Computed values

triclinic NaGeTaS₅ [P-1]; r2SCAN+rVV10; net magnetic moment 0.00 μB per atom
TiTcRuSb [P4mm]; r2SCAN+rVV10; formation energy -0.36 eV per atom
monoclinic KLaPdO₃ [C2/m], (100)-oriented surface, 6.5 Å thick film; PBE; surface energy 0.50 J/m²
trigonal Cs₂PbF₆ [P-31m]; HSEsol; calculated least direct gap 5.99 eV; density 4.73 g/cm³; energy above competing phases 43 meV/atom
alpha-LiAlO2 [R-3m], -3% uniaxial strain along [0001]; PBEsol; calculated band gap 6.39 eV
orthorhombic PbCeThO₆ [Imm2]; r2SCAN+rVV10; density 9.19 g/cm³; energy above competing phases 113 meV/atom; cohesive energy 6.34 eV/atom
monoclinic W₂MoS₃Se₃ [Cm], sheet, thickness of 2 layers; HSE06 (remark: doubtful); surface electron affinity 3.50 eV
hexagonal La₃Pd₃GeP₂ [P6₃/mmc]; r2SCAN; density 7.37 g/cm³; energy above competing phases 2 meV/atom; cohesive energy 5.16 eV/atom; states at Fermi level 0.19 per eV per atom
Rb2NiF4 [I4/mmm]; r2SCAN+U; density 4.43 g/cm³; energy above competing phases -13 meV/atom
monoclinic (H₃O)UVO₆ [P2₁/c]; r2SCAN, of the electrons alone, at long wavelengths; birefringence 0.277; refractive index 1.979
trigonal SrAlSn [P3m1]; r2SCAN; width of the hyperbolic range of photon energy 0.00 eV; chroma C* 10; lightness L* 73; redness a* -5; yellowness b* 8; least plasma energy over polarisations 3.15 eV
LiErF4 [I41/a]; r2SCAN (remark: 4f moments left out); net magnetic moment 0.00 μB per atom
cubic ScOsIr₆ [Fm-3m], wavelength: 633, thickness: 10; PBEsol, from the optical spectrum; plasma energy of the free electrons 6.60 eV
orthorhombic LaTiO₃ [Imma], double counting: following, kelvin: 600; PBEsol+DMFT at 600 K, paramagnetic; paramagnet's gap by DMFT 0.0 eV; mass enhancement by DMFT 2.3; electronic heat capacity coefficient γ by DMFT, per formula unit 15.1 mJ/(mol K²); paramagnet's largest lasting local moment along one axis by DMFT 0.6 μB; largest instantaneous local moment along one axis by DMFT 1.34 μB [measured: LaTiO3 (Pnma): band gap 0.2 eV (300 K, optical conductivity)]
rhombohedral Bi₂OTe₂ [R-3m]; r2SCAN+rVV10; net magnetic moment 0.00 μB per atom
orthorhombic AcTc₄Ga₂ [Cmmm]; PBEsol with the coupling to phonons; Sommerfeld coefficient γ 26.62 mJ/(mol K²)